Within DFT-HSE06, BeTiN2 (Pna2_1, orthorhombic) is found to have a computed Eg^dir of 3.56 eV.
Ag2CdBr4 (I-42m, tetragonal) was studied in DFT-HSE06, where its computed Eg^dir equals 2.84 eV.
Na4PuMo4O16 (I4_1/a, tetragonal) was studied in r2SCAN+U, where its computed Eg^dir equals 2.14 eV and its computed E_gap with SO coupling equals 2.19 eV.
Within DFT-HSE06, ThPa3O8 (R-3m) is found to have a computed Eg^dir of 1.59 eV.
Within DFT-HSE06, manganese borohydride (Mn(BH4)2) (I4_1/acd, tetragonal) is found to have a computed Eg^dir of 5.30 eV.
Cu2ZnSnTeSe3 (P1) was studied in DFT-HSE06, where its computed Eg^dir equals 0.72 eV.
Within DFT-HSE06, zirconium molybdate (ZrMo2O8) (P-3m1, trigonal) is found to have a computed Eg^dir of 4.62 eV.
Within r2SCAN+rVV10, CsCrUS4 (P-1, triclinic) is found to have a computed Eg^dir of 0.42 eV and a computed E_gap with SO coupling of 0.31 eV.
Within HSE06+D3, Cd2ZnSe3 (Imm2, orthorhombic) is found to have a computed Eg^dir of 1.78 eV, a computed E_gap with SO coupling of 1.66 eV, a density of 5.67 g/cm^3 and a signed distance to the hull of all other phases (positive above) of 7 meV atom⁻¹. In the lab, Cd2ZnSe3 (alloy, P63mc) shows a band gap of 1.99 eV (295 K, photoluminescence).
Within DFT-HSE06, Nd2GdAuO6 (P-1, triclinic) (remark: 4f levels left out) is found to have a computed Eg^dir of 3.51 eV.
Within DFT-HSE06, PbTiO4 (I4_1md, tetragonal) is found to have a computed Eg^dir of 2.52 eV, a computed E_gap with SO coupling of 2.55 eV and a computed direct gap Eg,dir with spin-orbit coupling included of 2.55 eV.
Within HSE06+D3, Tl2SrSe2 (R-3m, rhombohedral) is found to have a computed Eg^dir of 1.79 eV, a computed E_gap with SO coupling of 1.54 eV, a density of 7.19 g/cm^3 and a signed distance to the hull of all other phases (positive above) of 12 meV atom⁻¹.
Within DFT-HSE06, Mn2(CO3)3 (P-1) is found to have a computed Eg^dir of 2.48 eV.
alpha-silver metavanadate was studied in DFT-HSE06, where its computed Eg^dir equals 3.35 eV and its computed E_gap with SO coupling equals 3.09 eV.
Within DFT-HSE06, Ac2ZnO4 (P4_2/ncm, tetragonal) is found to have a computed Eg^dir of 2.83 eV and a computed E_gap with SO coupling of 2.86 eV.
Li3Cu3Ta2S8 (I222, orthorhombic) was studied in DFT-HSE06, where its computed Eg^dir equals 3.19 eV, its computed E_gap with SO coupling equals 3.13 eV and its computed direct gap Eg,dir with spin-orbit coupling included equals 3.17 eV.
AgPO4 (C2/c, monoclinic) was studied in DFT-HSE06, where its computed Eg^dir equals 2.38 eV and its computed E_gap with SO coupling equals 2.39 eV.
K3PdCl5 (P4/mbm, tetragonal) was studied in DFT-HSE06, where its computed Eg^dir equals 3.24 eV and its computed E_gap with SO coupling equals 3.14 eV.
C20H28MnNa2O26 (C2/m, monoclinic) was studied in DFT-HSE06, where its computed Eg^dir equals 2.57 eV.
Within DFT-HSE06, BaHgSnS4 (Pnn2, orthorhombic) is found to have a computed Eg^dir of 2.98 eV, a computed E_gap with SO coupling of 2.96 eV and a computed direct gap Eg,dir with spin-orbit coupling included of 2.96 eV. Experiment gives BaHgSnS4 (Ama2) a band gap of 2.77 eV (powder).
Within DFT-HSE06, NdZnPO (R-3m, rhombohedral) (remark: 4f levels left out) is found to have a computed Eg^dir of 2.06 eV.
Within DFT-HSE06, C10H2Ag4O8 (P2_1/c, monoclinic) is found to have a computed Eg^dir of 3.46 eV and a computed E_gap with SO coupling of 3.35 eV.
Within r2SCANh, ytterbium(II) chloride (YbCl2) (Pbca, orthorhombic) is found to have a computed Eg^dir of 2.51 eV.
ZnWN2 (P6_3/mmc, hexagonal) was studied in DFT-HSE06, where its computed Eg^dir equals 2.39 eV and its computed E_gap with SO coupling equals 0.95 eV.